We ran PBEsol on UB4 in P4/mbm, #127 and found that its length of lattice vector a is 6.978 Å and its c-axis lattice parameter is 3.916 Å. Experiment gives it a = 7.08, c = 3.98 Å (D1e).
We ran r2SCAN+D3(BJ) on W3MoS3Se5 in P3m1, #156 (at 1.5 GPa) and found that its length of lattice vector a is 3.233 Å, its c-axis lattice parameter is 25.11 Å, its ρ_calc is 8.320 g/cm³, its average nearest-neighbor distance is 2.462 Å, its distance from tungsten to the closest atom in its first coordination shell is 2.409 Å and its longest W bond length in the first coordination shell is 2.520 Å.
When Mg2Pb3S3Se2 in Imm2, #44 (at 8 GPa) is calculated with HSE06, the length of lattice vector a is 3.880 Å, the b is 5.629 Å, the c-axis lattice parameter is 19.89 Å, the ρ_calc is 7.067 g/cm³, the average nearest-neighbor distance is 2.678 Å and the distance from selenium to the closest atom in its first coordination shell is 2.749 Å.
We ran r2SCAN on K2PtS2 in Cmc21, #36 and found that its length of lattice vector a is 3.625 Å, its b is 11.57 Å, its c-axis lattice parameter is 11.87 Å, its ρ_calc is 4.503 g/cm³ and its average nearest-neighbor distance is 2.701 Å.
When SnSi2 in Imma is calculated with r2SCAN, the length of lattice vector a is 4.055 Å, the b is 12.34 Å, the c-axis lattice parameter is 5.822 Å, the ρ_calc is 3.986 g/cm³, the average nearest-neighbor distance is 2.436 Å and the distance from tin to the closest atom in its first coordination shell is 2.596 Å.
When Cd2HgS3 in Cmc21, #36 is calculated with HSE06, the length of lattice vector a is 12.54 Å, the b is 7.238 Å, the c-axis lattice parameter is 6.807 Å, the ρ_calc is 5.609 g/cm³, the average nearest-neighbor distance is 2.552 Å and the minimum interatomic distance is 2.550 Å.
We ran r2SCAN on HfGe in Pnma, #62 and found that its length of lattice vector a is 6.957 Å, its b is 3.921 Å, its c-axis lattice parameter is 5.326 Å, its ρ_calc is 11.48 g/cm³, its average nearest-neighbor distance is 2.683 Å and its mean bond length at the Hf site for 7-fold coordination is 2.800 Å. Experimentally, it has a = 7.066 Å (polycrystal, powder X-ray diffraction, on the paper's own axes).
We ran r2SCAN on B27 FeB and found that its length of lattice vector a is 5.492 Å, its b is 2.924 Å and its c-axis lattice parameter is 4.047 Å. In the lab, it shows a = 5.501, b = 2.948, c = 4.06 Å (powder X-ray diffraction, on the paper's own axes).
We ran r2SCAN on calcium-site scandium (Sc_Ca) in BaCaLa2Rh in P2/m, #10 (1 in 6) and found that its length of lattice vector a is 5.639 Å, its b is 5.640 Å, its c-axis lattice parameter is 5.978 Å, its mean dopant-site bond length (CN = 2) is 2.785 Å and its volume change per atom is -1.537 %.
When YPd in Pnma is calculated with PBEsol (remark: doubtful), the length of lattice vector a is 6.859 Å.
We ran r2SCAN on arsenic-site germanium (Ge_As) (4-fold site) in CaPdAs2 in P21/m, #11 (1 in 16) and found that its length of lattice vector a is 4.257 Å, its b is 4.668 Å, its c-axis lattice parameter is 8.632 Å, its mean dopant-site bond length (CN = 4) is 2.512 Å and its volume change per atom is -0.325 %.
When yttrium-site gadolinium (Gd_Y) (15-fold site) in Y5Si3 in P63/mcm, #193 (1 in 20) is calculated with PBEsol, the length of lattice vector a is 8.378 Å, the c-axis lattice parameter is 6.291 Å, the mean dopant-site bond length (CN = 15) is 3.474 Å and the volume change per atom is 0.145 %.
When tin-site aluminum (Al_Sn) in La2SnGe2 in P4/mbm, #127 (1 in 6) is calculated with r2SCAN, the length of lattice vector a is 7.662 Å, the c-axis lattice parameter is 4.494 Å, the mean dopant-site bond length (CN = 4) is 2.976 Å and the volume change per atom is -0.707 %.
When Ag substituting for V in GdVO4 in I41/amd (1 in 6) is calculated with PBEsol, the length of lattice vector a is 7.184 Å, the c-axis lattice parameter is 6.365 Å, the mean dopant-site bond length (CN = 4) is 1.924 Å and the volume change per atom is 1.075 %.
When CsIF in I4/mmm, #139 is calculated with HSE06, the length of lattice vector a is 4.461 Å, the c-axis lattice parameter is 21.32 Å, the ρ_calc is 4.366 g/cm³ and the average nearest-neighbor distance is 2.717 Å.
We ran LAK on SrCrO4 in P21/c and found that its length of lattice vector a is 6.780 Å, its b is 7.417 Å, its c-axis lattice parameter is 8.633 Å and its lattice parameter β is 126.77 deg. When SrCrO4 (P21/c) is measured, a = 7.065, b = 7.376, c = 6.741 Å (monazite-type, P21/n setting, powder XRD, on the paper's own axes).
We ran r2SCAN on LuNi2B2C in I4/mmm, #139 (+0.5% uniaxial strain along [001]) and found that its length of lattice vector a is 3.432 Å, its c-axis lattice parameter is 10.62 Å, its ρ_calc is 8.652 g/cm³, its average nearest-neighbor distance is 1.841 Å, its distance from lutetium to the closest atom in its first coordination shell is 2.427 Å and its longest Lu bond length in the first coordination shell is 2.427 Å. As measured, unstrained LuNi2B2C (I4/mmm) has a = 3.463 Å (298 K).
We ran PBEsol on AgIn2Sn in Cm, #8 and found that its length of lattice vector a is 5.727 Å, its b is 3.256 Å, its c-axis lattice parameter is 10.09 Å, its ρ_calc is 8.143 g/cm³, its average nearest-neighbor distance is 3.010 Å and its interaxial angle β in the conventional cell is 98.57 deg.
When Rb2ThSnS4 in P2/m, #10 is calculated with r2SCAN, the length of lattice vector a is 7.407 Å, the b is 4.246 Å and the c-axis lattice parameter is 7.954 Å.
When MnFe2Pd2Ni7 in Pmm2 (+3% biaxial strain in the (001) plane) is calculated with PBEsol, the length of lattice vector a is 3.689 Å, the b is 3.703 Å, the c-axis lattice parameter is 10.32 Å, the ρ_calc is 9.307 g/cm³, the average nearest-neighbor distance is 2.488 Å and the distance from palladium to the closest atom in its first coordination shell is 2.542 Å.
When BaAu2AlGa in Pmm2, #25 is calculated with r2SCAN, the length of lattice vector a is 4.632 Å, the b is 4.634 Å, the c-axis lattice parameter is 10.58 Å, the ρ_calc is 9.182 g/cm³, the average nearest-neighbor distance is 2.818 Å and the distance from gold to the closest atom in its first coordination shell is 2.624 Å.
When Ba4SbTe2I in Fmmm, #69 is calculated with HSE06, the length of lattice vector a is 7.055 Å, the c-axis lattice parameter is 14.28 Å, the ρ_calc is 4.922 g/cm³ and the average nearest-neighbor distance is 3.465 Å.
When Ni substituting for Mn in VMnAl2 in P4/mmm (1 in 8) is calculated with PBEsol, the length of lattice vector a is 2.690 Å, the c-axis lattice parameter is 7.342 Å, the mean dopant-site bond length (CN = 12) is 2.598 Å and the volume change per atom is -0.750 %.
When AuAg4CuSn4 in Pm (-1% biaxial strain in the (001) plane) is calculated with PBEsol, the length of lattice vector a is 5.862 Å, the b is 4.576 Å, the c-axis lattice parameter is 7.722 Å, the ρ_calc is 9.411 g/cm³, the average nearest-neighbor distance is 2.761 Å and the distance from gold to the closest atom in its first coordination shell is 2.767 Å.
When MgBeZn2S4 in R3m is calculated with HSE06, the length of lattice vector a is 3.775 Å, the c-axis lattice parameter is 37.30 Å, the ρ_calc is 3.163 g/cm³ and the average nearest-neighbor distance is 2.266 Å.
We ran HSE06 on CsPbBr3 in R-3c, #167 and found that its length of lattice vector a is 8.456 Å, its c-axis lattice parameter is 20.12 Å, its ρ_calc is 4.637 g/cm³, its average nearest-neighbor distance is 3.146 Å, its distance from lead to the closest atom in its first coordination shell is 3.009 Å and its longest Pb bond length in the first coordination shell is 3.009 Å. Experimentally, CsPbBr3 (orthorhombic, Pnma) has a density of 4.86 g/cm³.
When hcp Zn is calculated with revPBE, the length of lattice vector a is 2.683 Å and the c-axis lattice parameter is 5.019 Å. In experiments on it, a = 2.66, c = 4.94 Å (hcp, 298 K).
When AuSn4 in I41/a, #88 is calculated with r2SCAN, the length of lattice vector a is 6.347 Å, the c-axis lattice parameter is 13.00 Å, the ρ_calc is 8.520 g/cm³ and the average nearest-neighbor distance is 2.911 Å. Experimentally, AuSn4 (Aea2) has a density of 8.931 g/cm³ (297.8 K, specific gravity of alloy at this composition).
When tellurium-site phosphorus (P_Te) (next to 1 Cd and 3 Zn) in CdZnSeTe in Pm, #6 (1 in 8) is calculated with r2SCAN, the length of lattice vector a is 7.027 Å, the b is 4.219 Å, the c-axis lattice parameter is 7.524 Å, the mean dopant-site bond length (CN = 4) is 2.371 Å and the volume change per atom is -2.478 %.
When aluminum-site mercury (Hg_Al) (site 1 of 3) in MgLa2Zn3Al4 in C222, #21 (1 in 12) is calculated with r2SCAN, the length of lattice vector a is 6.154 Å, the b is 6.162 Å, the c-axis lattice parameter is 11.08 Å, the mean dopant-site bond length (CN = 4) is 2.681 Å and the volume change per atom is 1.040 %.
When In5Ga3Se7S in P3m1, #156 (+1.6% biaxial strain in the (0001) plane) is calculated with HSE06+D3, the length of lattice vector a is 3.960 Å, the c-axis lattice parameter is 33.47 Å, the ρ_calc is 4.998 g/cm³, the average nearest-neighbor distance is 2.572 Å, the distance from selenium to the closest atom in its first coordination shell is 2.519 Å and the longest Se bond length in the first coordination shell is 2.624 Å.
We ran r2SCAN on La4CoBiSb in Amm2, #38 (+1.5% uniaxial strain along [100]) and found that its length of lattice vector a is 4.910 Å, its b is 5.166 Å, its c-axis lattice parameter is 16.92 Å, its ρ_calc is 7.316 g/cm³, its average nearest-neighbor distance is 2.916 Å and its distance from lanthanum to the closest atom in its first coordination shell is 2.455 Å.